DFT results

r2SCAN+rVV10 gives InHg<sub>2</sub>Li (P4/mmm, No. 123) a net magnetic moment of 0.00 μB per atom.

Vashishta (force field) predicts that 2H-SiC (+2.4% [0001] uniaxial strain) has a volume of 10.3 Å³ per atom. As measured, unstrained SiC (P63mc) has a volume of 10.34 Å³/atom (diffraction).

r2SCAN+U predicts that LiFeBO3 (P63/m) has a largest atomic moment of 3.33 μB, a magnetisation of 0.00 T and a lead of parallel spins over the best other order of -4 meV per magnetic atom.

PBE gives RhThAs (Pnma, No. 62) a calculated band gap of 0.00 eV.

r2SCAN predicts that NaZn4Sb3 (P63/mmc) has a plasmonic quality −ε1/ε2 at 555 nm of 0.00, a reflectance at 555 nm of 44 %, a transmittance of daylight through a film 10 nm thick of 31 % and a contrast of the reflectance between polarisations at 555 nm of 2 points.

PBE gives MnLiF<sub>3</sub> (R3c, No. 161) a calculated band gap of 2.90 eV.

r2SCAN+rVV10 predicts that the (011) surface of InSbO4 (P21/c) has a surface semilocal ionisation energy of 8.01 eV and a surface semilocal electron affinity of 6.62 eV.

PBEsol with the coupling to phonons gives Mg2In (P-62m) a Sommerfeld coefficient γ of 3.79 mJ/(mol K²).

PBE gives AlNiSc (Pnma, No. 62) a formation energy of -0.65 eV per atom.

r2SCAN gives AuNb<sub>2</sub>Ti (Ama2, No. 40) a formation energy of -0.25 eV per atom.

r2SCAN+U+rVV10 gives Fe<sub>2</sub>Tl<sub>3</sub>Cl<sub>9</sub> (P-3m1, No. 164) a density of 5.04 g/cm³ and an energy above competing phases of -9 meV/atom.

r2SCAN+U predicts that TiLiO<sub>2</sub> (I4<sub>1</sub>/a, No. 88) has a density of 3.80 g/cm³ and an energy above competing phases of 19 meV/atom. Experiment gives TiLiO2 (Fm-3m) a density of 3.8 g/cm³ (powder, cubic, disordered Li and Ti).

PBE+D3(BJ) predicts that an ultrathin sheet of HfSSe (P3m1, No. 156) (4-layer slab) has a cleavage energy of 0.44 J/m².

PBEsol predicts that wurtzite AlN (P63mc) has a lowest optical phonon at the zone centre (negative if imaginary) of 235.5 cm⁻¹, a mean lattice thermal conductivity at 300 K of 313.3 W/(m K), a lattice thermal conductivity across the c axis at 300 K of 325.8 W/(m K), a lattice thermal conductivity along the c axis at 300 K of 288.3 W/(m K) and a mean lattice thermal conductivity at 300 K with a single isotope of each element of 313.7 W/(m K). When it is measured, the thermal conductivity is 180 W/(m K) (wurtzite, ceramic), the thermal conductivity is 180 W/(m K) (substrate ceramic) and the thermal conductivity is 180 W/(m K) (ceramic, sintered).

SCAN predicts that Ge2HfN4 (Cc) has a calculated smallest direct gap of 1.922 eV.

r2SCAN gives In<sub>2</sub>Zn<sub>4</sub>O<sub>7</sub> (P6<sub>3</sub>/mmc, No. 194) a volume of 12.6 Å³ per atom.